Computed values

[DFT-r2SCAN] Ca5Ag2Sn (#140): energy above hull = 15 meV/atom, cohesive energy = 2.87 eV/atom, states at Fermi level = 0.45 per eV per atom, unenhanced Sommerfeld coefficient = 8.40 mJ/(mol K²), density = 3.69 g/cm³, formation energy with spin-orbit coupling = -0.440 eV/atom
[DFT-r2SCAN] Pt3Au2 (#166): energy above hull = 34 meV/atom, cohesive energy = 4.74 eV/atom, states at Fermi level = 1.03 per eV per atom, unenhanced Sommerfeld coefficient = 12.15 mJ/(mol K²), density = 20.2 g/cm³, formation energy with spin-orbit coupling = 0.019 eV/atom
[r2SCAN+rVV10] Ca2HgSb (Amm2): energy above hull = 36 meV/atom, cohesive energy = 2.92 eV/atom, states at Fermi level = 0.22 per eV per atom, unenhanced Sommerfeld coefficient = 2.08 mJ/(mol K²), density = 5.80 g/cm³, formation energy with spin-orbit coupling = -0.955 eV/atom
[r2SCAN+rVV10] BaMo3Te3 (#176): energy above hull = 52 meV/atom, cohesive energy = 4.69 eV/atom, states at Fermi level = 0.42 per eV per atom, unenhanced Sommerfeld coefficient = 6.86 mJ/(mol K²), density = 7.39 g/cm³, formation energy with spin-orbit coupling = -0.719 eV/atom
[DFT-r2SCAN] ZrFe4Pd (F-43m): energy above hull = 102 meV/atom, cohesive energy = 4.90 eV/atom, states at Fermi level = 0.87 per eV per atom, unenhanced Sommerfeld coefficient = 12.30 mJ/(mol K²), density = 8.40 g/cm³
[DFT-r2SCAN] Ti2NbRh5 (Pbam): energy above hull = 32 meV/atom, cohesive energy = 6.07 eV/atom, states at Fermi level = 0.40 per eV per atom, unenhanced Sommerfeld coefficient = 7.52 mJ/(mol K²), density = 9.87 g/cm³
[DFT-r2SCAN] V12PdSi3 (#47): energy above hull = 9 meV/atom, cohesive energy = 5.05 eV/atom, states at Fermi level = 1.04 per eV per atom, unenhanced Sommerfeld coefficient = 39.2 mJ/(mol K²), density = 6.40 g/cm³
[DFT-r2SCAN] Mg3In2Al (#65): energy above hull = 36 meV/atom, cohesive energy = 2.33 eV/atom, states at Fermi level = 0.36 per eV per atom, unenhanced Sommerfeld coefficient = 5.10 mJ/(mol K²), density = 4.27 g/cm³
[DFT-r2SCAN] CrAs (#194): energy above hull = 0.0 meV/atom, cohesive energy = 3.58 eV/atom, states at Fermi level = 0.32 per eV per atom, unenhanced Sommerfeld coefficient = 1.54 mJ/(mol K²), density = 6.31 g/cm³ [observed: CrAs (B31 (MnP type), Pnma): density = 6.81 g/cm³; CrAs (Pnma): Sommerfeld coefficient = 9.1 mJ/(mol K²) (on a single crystal)]
[DFT-r2SCAN] VPd4Cu (#47): energy above hull = 32 meV/atom, cohesive energy = 4.36 eV/atom, states at Fermi level = 0.57 per eV per atom, unenhanced Sommerfeld coefficient = 8.10 mJ/(mol K²), density = 10.56 g/cm³
[DFT-r2SCAN] HoNi2B2 (#15): energy above hull = 0.0 meV/atom, states at Fermi level = 0.44 per eV per atom, unenhanced Sommerfeld coefficient = 5.25 mJ/(mol K²), density = 8.52 g/cm³
[DFT-r2SCAN] La2Al (P-62m): energy above hull = 48 meV/atom, cohesive energy = 4.10 eV/atom, states at Fermi level = 0.74 per eV per atom, unenhanced Sommerfeld coefficient = 5.22 mJ/(mol K²), density = 5.23 g/cm³
[DFT-r2SCAN] Ca3Au4Sn (R-3m): energy above hull = 85 meV/atom, cohesive energy = 3.62 eV/atom, states at Fermi level = 0.43 per eV per atom, unenhanced Sommerfeld coefficient = 8.16 mJ/(mol K²), density = 9.44 g/cm³, formation energy with spin-orbit coupling = -0.715 eV/atom
[DFT-r2SCAN] MoBe12 (#139): energy above hull = 0.0 meV/atom, cohesive energy = 4.07 eV/atom, states at Fermi level = 0.12 per eV per atom, unenhanced Sommerfeld coefficient = 3.8 mJ/(mol K²), density = 3.11 g/cm³ [observed: density = 3.03 g/cm³ (theoretical density)]
[DFT-r2SCAN] Lu5Ir3 (#193): energy above hull = 39 meV/atom, cohesive energy = 6.27 eV/atom, states at Fermi level = 0.45 per eV per atom, unenhanced Sommerfeld coefficient = 8.48 mJ/(mol K²), density = 13.97 g/cm³, formation energy with spin-orbit coupling = -0.876 eV/atom
[DFT-r2SCAN] Pt2Cu3Ga (C2/c): energy above hull = 80 meV/atom, cohesive energy = 4.60 eV/atom, states at Fermi level = 0.27 per eV per atom, unenhanced Sommerfeld coefficient = 3.84 mJ/(mol K²), density = 13.58 g/cm³, formation energy with spin-orbit coupling = -0.266 eV/atom